Computed values

formula  symmetry  system  functional  remark  result  expt.
rhombohedral Mg3N2  R-3c  -  r2SCAN  -  electronic part of the relative permittivity (εel) 5.40; ionic contribution to the dielectric constant 6.38; refractive index (RI) 2.32; optical birefringence 0.178; sub-bandgap reflectance 0.159; electronic part of the polarisability (αel) 8.49 Å³ per formula unit  Mg3N2 (Ia-3): refractive index = 2.3 (film, at 886 nm, spectroscopic ellipsometry)
rhombohedral RbWCl6  R-3m  -  HSE06  doubtful: the cells may be in different spin or electronic states, so their differences needn't come from the stated change  DOS within ~0.4 eV of EF 0.461 states/eV per atom  -
monoclinic Ba2NdAlO5  P21  -  r2SCAN  -  C11 117 GPa; C12 51.9 GPa; C13 28.0 GPa; C22 150 GPa; C23 37.2 GPa; C33 122 GPa  -
monoclinic Ca2LaInTe4  P2/m  -  r²SCAN+rVV10  -  C11 66.5 GPa; C12 18.9 GPa; C13 32.3 GPa; C22 64.9 GPa; C23 28.8 GPa; C33 59.4 GPa  -
tetragonal Ru3CoNiAl5  P4mm  -  PET-OMat-S (machine-learned potential)  -  bulk modulus 178 GPa  -
tetragonal LiGe  I41/a  -  r2SCAN  -  plasma energy ħω_p 1.17 eV; √⟨v_F²⟩ 4.05 ×10⁵ m/s; interconnect figure of merit ρλ 156 ×10⁻¹⁶ Ω m²; minimum unscreened plasma frequency 1.09 eV; ħω_p (max) 1.20 eV; resistivity–mean free path product along the best axis 147 ×10⁻¹⁶ Ω m²  -
tetragonal MgNi4Sn6  I-42m  -  r2SCAN  -  (ρλ)_max (worst transport axis) 23.9 ×10⁻¹⁶ Ω m²  -
hexagonal Ba3Rh2MoO9  P63/mmc  calculated at 600 K  r2SCAN  -  third-order anharmonic force in classically sampled thermal configurations as a percent of the harmonic force 20; four-phonon share of heat-carrying phonon scattering in per cent 13; off-diagonal contribution to lattice thermal conductivity in percent 22  -